First-principles data

## Rb2KScF6 in No. 87
DFT (r2SCAN) results
remark: without LO-TO splitting
highest phonon wavenumber at q = 0 (without LO–TO splitting): 507 cm-1
measured: highest zone-centre phonon = 506 cm⁻¹ (Raman scattering)

## AuCu3-type lanthanum tristannide
PET-OMAD-S (machine-learned potential) results
remark: without LO-TO splitting
highest phonon wavenumber at q = 0 (without LO–TO splitting): 139 cm-1

## AlBAs2 in No. 160, P = 10 GPa
DFT-PBEsol results
remark: without LO-TO splitting
highest phonon wavenumber at q = 0 (without LO–TO splitting): 678 cm-1

## LuGeF7 in No. 14
DFT (r2SCAN) results
remark: without LO-TO splitting
highest phonon wavenumber at q = 0 (without LO–TO splitting): 692 cm-1

## L12 YPt3 in No. 221, +1% isotropic strain within the (001) plane
DFT (r2SCAN) results
remark: without LO-TO splitting
highest phonon wavenumber at q = 0 (without LO–TO splitting): 195 cm-1

## L12 scandium trialuminide, P = 5 GPa
DFT-PBEsol results
remark: without LO-TO splitting
highest phonon wavenumber at q = 0 (without LO–TO splitting): 364 cm-1

## BiB2O4F in P32
hybrid DFT (HSE06) results
remark: without LO-TO splitting
highest phonon wavenumber at q = 0 (without LO–TO splitting): 1157 cm-1

## B3 zinc oxide, P = 6 GPa
DFT-PBE results
remark: without LO-TO splitting
highest phonon wavenumber at q = 0 (without LO–TO splitting): 394 cm-1
measured: ZnO (P63mc): highest zone-centre phonon = 552 cm⁻¹ (the silent B1 mode, at 10 K, by inelastic neutron scattering, on a single crystal)

## ZrVGe2 in No. 123
DFT-PBEsol results
remark: without LO-TO splitting
highest phonon wavenumber at q = 0 (without LO–TO splitting): 310 cm-1

## NaI in Fm-3m
PET-OMAD-S (machine-learned potential) results
remark: without LO-TO splitting
highest phonon wavenumber at q = 0 (without LO–TO splitting): 113 cm-1
measured: NaI (Fm-3m): highest zone-centre phonon = 115 cm⁻¹ (film, far-infrared transmission)

## WRuN in No. 129
DFT-PBEsol results
remark: without LO-TO splitting
highest phonon wavenumber at q = 0 (without LO–TO splitting): 640 cm-1

## AgCuAl2 in No. 187
PET-OMAD-S (machine-learned potential) results
remark: without LO-TO splitting
highest phonon wavenumber at q = 0 (without LO–TO splitting): 282 cm-1

## LiGaSb in No. 194
PET-OMAD-S (machine-learned potential) results
remark: without LO-TO splitting
highest phonon wavenumber at q = 0 (without LO–TO splitting): 330 cm-1

## B2 YAu in Pm-3m
DFT (r2SCAN) results
remark: without LO-TO splitting
highest phonon wavenumber at q = 0 (without LO–TO splitting): 100 cm-1

## AsTeI in No. 12
r²SCAN+rVV10 results
remark: without LO-TO splitting
highest phonon wavenumber at q = 0 (without LO–TO splitting): 218 cm-1

## LiRhIn2 in No. 225
PET-OMAD-S (machine-learned potential) results
remark: without LO-TO splitting
highest phonon wavenumber at q = 0 (without LO–TO splitting): 335 cm-1

## α-germanium telluride in No. 160, -3% isotropic strain within the (0001) plane
DFT (r2SCAN) results
remark: without LO-TO splitting
highest phonon wavenumber at q = 0 (without LO–TO splitting): 178 cm-1
measured: unstrained GeTe (rhombohedral, R3m): highest zone-centre phonon = 140 cm⁻¹ (A1 mode, Raman)

## Heusler LuCu2In in Fm-3m
DFT-PBEsol results
remark: without LO-TO splitting
highest phonon wavenumber at q = 0 (without LO–TO splitting): 164 cm-1

## rock-salt HfC in Fm-3m
PET-MAD-S 1.6 (machine-learned potential) results
remark: without LO-TO splitting
highest phonon wavenumber at q = 0 (without LO–TO splitting): 411 cm-1

## SiGe in No. 51, +1.2% [001] uniaxial strain
GFN1-xTB (tight binding) results
remark: without LO-TO splitting
highest phonon wavenumber at q = 0 (without LO–TO splitting): 428 cm-1
measured: Si0.5Ge0.5 (diamond-type random alloy, Fd-3m): highest zone-centre phonon = 490 cm⁻¹ (film, 300 K, Raman scattering)

## RuRh in No. 166
DFT (r2SCAN) results
remark: without LO-TO splitting
highest phonon wavenumber at q = 0 (without LO–TO splitting): 206 cm-1

## BeAl2Te4 in I-4
r²SCAN+rVV10 results
remark: without LO-TO splitting
highest phonon wavenumber at q = 0 (without LO–TO splitting): 454 cm-1

## ZrTaSi in No. 46
DFT-PBEsol results
remark: without LO-TO splitting
highest phonon wavenumber at q = 0 (without LO–TO splitting): 399 cm-1

## CdPbSe2 in No. 115
PET-MAD-S 1.6 (machine-learned potential) results
remark: without LO-TO splitting
highest phonon wavenumber at q = 0 (without LO–TO splitting): 156 cm-1

## TaNbC in No. 156
DFT (r2SCAN) results
remark: without LO-TO splitting
highest phonon wavenumber at q = 0 (without LO–TO splitting): 635 cm-1

## YGa2 in No. 191
PET-OMAD-S (machine-learned potential) results
remark: without LO-TO splitting
highest phonon wavenumber at q = 0 (without LO–TO splitting): 275 cm-1

## KLaS2 in R-3m, at 3 GPa
DFT-PBEsol results
remark: without LO-TO splitting
highest phonon wavenumber at q = 0 (without LO–TO splitting): 252 cm-1

## Sc2GaN3 in No. 71
DFT-PBEsol results
remark: without LO-TO splitting
highest phonon wavenumber at q = 0 (without LO–TO splitting): 595 cm-1

## BeZnS2 in No. 115
PET-OMAD-S (machine-learned potential) results
remark: without LO-TO splitting
highest phonon wavenumber at q = 0 (without LO–TO splitting): 570 cm-1

## SrZrO3 in P4mm
DFT (r2SCAN) results
remark: without LO-TO splitting
highest phonon wavenumber at q = 0 (without LO–TO splitting): 564 cm-1

## Ni2AgSi in No. 225
PET-OMat-S (machine-learned potential) results
remark: without LO-TO splitting
highest phonon wavenumber at q = 0 (without LO–TO splitting): 236 cm-1

## Zn2STe in No. 160
DFT-PBEsol results
remark: without LO-TO splitting
highest phonon wavenumber at q = 0 (without LO–TO splitting): 298 cm-1